Simulation summary

| formula | symmetry | case | experiment | method | remark | top zone-centre optical mode [cm^-1] |
|---|---|---|---|---|---|---|
| Li3Fe2(PO4)3 | R-3 | - | - | r2SCAN+U | without LO-TO splitting | 1232 |
| NaAgF6 | R-3 | - | - | SevenNet-l3i5 (machine-learned potential) | without LO-TO splitting | 568 |
| chalcopyrite CuInS2 | - | - | highest zone-centre phonon = 328 cm⁻¹ (infrared spectroscopy) | MS2 | without LO-TO splitting | 318 |
| TaPtS3Se | P3m1 | - | - | rVV10 | without LO-TO splitting | 332 |
| rock-salt InP | Fm-3m | -2.25% uniaxial strain along [111] | unstrained InP (zinc blende, F-43m): highest zone-centre phonon = 302 cm⁻¹ (confocal micro-Raman) | r2SCAN | without LO-TO splitting | 164 |
| CaAgAlF6 | P-31c | - | - | r2SCAN | without LO-TO splitting | 636 |
| Ba2PI | R3m | - | - | PBEsol | without LO-TO splitting | 217 |
| ordered CdTe0.75Se0.25 | R3m | - | - | r2SCAN+rVV10 | without LO-TO splitting | 185 |
| Hf2NiSi2 | Immm | - | - | HSE06 | without LO-TO splitting | 391 |
| YAsS4 | P-1 | - | - | r2SCAN+rVV10 | without LO-TO splitting | 454 |
| Cs2U2O7 | C2/m | - | - | r2SCAN | without LO-TO splitting | 772 |
| YNi2Si2 | I4/mmm | -1% biaxial strain in the (110) plane | - | HSE06 | without LO-TO splitting | 399 |
| Cd2Zn2SeTe3 | P3m1 | - | - | Stillinger-Weber (force field) | without LO-TO splitting | 290 |
| V2W2O11 | P-1 | - | - | r2SCAN+U | without LO-TO splitting | 1076 |
| Y2Sc3In2N7 | R3m | -1.5% biaxial strain in the (0001) plane | - | r2SCAN | without LO-TO splitting | 641 |
| Ba3CoSn2O9 | P-3m1 | - | - | r2SCAN+U | without LO-TO splitting | 742 |
| B20 PdAl | - | -1% biaxial strain in the (001) plane | - | PBEsol | without LO-TO splitting | 355 |
| CsRbCa2P2 | P4mm | - | - | PET-MAD-S 1.6 (machine-learned potential) | without LO-TO splitting | 247 |
| MgAl8 | I4/mmm | - | - | PBEsol | without LO-TO splitting | 292 |
| CaZnP | C2/m | +3% uniaxial strain along [010], other dimensions held | - | PBEsol | without LO-TO splitting | 282 |
| LaNiIn3 | I-4m2 | - | - | LDA | without LO-TO splitting | 198 |
| KSn2I5 | I4/mcm | - | - | r2SCAN+rVV10 | has imaginary modes; without LO-TO splitting | 141 |
| inverse spinel NiFe2O4 | Imma | - | NiFe2O4 (inverse spinel, Fd-3m): highest zone-centre phonon = 704 cm⁻¹ (single crystal, 300 K, polarized Raman spectroscopy) | BLYP | without LO-TO splitting | 574 |
| NbMo | Fd-3m | - | - | PET-OMAD-S (machine-learned potential) | without LO-TO splitting | 249 |